Computed values

C17H18O3S (P-1); HSE; theoretical bandgap 4.51 eV
TiIrCo2 (P4/mmm); r²SCAN; mean density of states in a window of roughly ±0.4 eV centred on EF 0.994 states/eV per atom
Li2AgUCl8 (P-1); r2SCAN+U; theoretical bandgap 0.96 eV
ZrInSb (P4/nmm); r2SCAN+rVV10; mean Bader charge on zirconium atoms 1.18 e; mean Bader charge on indium atoms 0.08 e; mean Bader charge on antimony atoms -1.26 e
Cs2Rb3OsO6 (C2/m); HSE; largest sphere-integrated Os moment magnitude 0.43 Bohr magnetons
BaLa7Mg5Nb3O24 (P1); r2SCAN shifted to the HSE06 gap; refractive index for 589 nm light polarised at an angle of 30° to the a-axis 2.11; principal refractive index at 589 nm approximately along b* 2.12; n at 589 nm along the indicatrix axis 31° from the crystallographic c axis 2.16
Ag3HfBr2F6 (C2/m); r²SCAN; volume 18.3 Å³ per atom
LiCrV(P2O7)2 (P1); r2SCAN+U shifted to the HSE06 gap; long-wavelength limit of the optical refractive index n∞ 1.76; high-frequency dielectric constant ε∞ 3.09; index of refraction at 589 nm 1.81; long-wavelength birefringence 0.064; birefringence at 589 nm 0.080; Abbe value 14
Cd3Zn2Te5 (Cm), (010) slab, 4.5 Å thick; r2SCAN+rVV10; theoretical Eg^dir 2.497 eV; vs experiment: Zn0.40Cd0.60Te (alloy, F-43m): band gap 1.84 eV (film, 4.5 K, exciton photoluminescence plus binding energy)
BeGeN2 (Pna21), temperature: 300; r²SCAN; c-axis lattice thermal conductivity at 300 K from the Boltzmann transport equation with r2SCAN 68.94 W m-1 K-1
SrLaMgTaO6 (Pc); r²SCAN (remark: without LO-TO splitting); ω_max(Γ) 783 cm^-1
HfTaSb (I4/mmm); r²SCAN; R at λ = 450 nm 47 %; R at λ = 550 nm 52 %; R at λ = 633 nm 49 %; R at λ = 650 nm 49 %
Ti2Si2O7 (P-1), double counting: following, bands: r2scan, kelvin: 600; r2SCAN+DMFT at 600 K; relative DMFT spectral weight of the magnetic ions at the poorer gap edge (taken as 0 for no gap or a gap set by a wide band) 91 %
Ba3SiN3H (Cmce); r²SCAN; minimum Si–N interatomic distance 1.76 Å; minimum Ba–N interatomic distance 2.57 Å; minimum Ba–H interatomic distance 2.82 Å
C12H19Ga (P-1); r2SCAN+rVV10; mean Bader atomic volume of gallium 13.3 Å3; mean Bader atomic volume of carbon 10.4 Å3; mean Bader atomic volume of hydrogen 7.0 Å3
ScTa2Ga4 (I4/mmm); MACE-MPA-0 (machine-learned potential); volume 17.2 Å³ per atom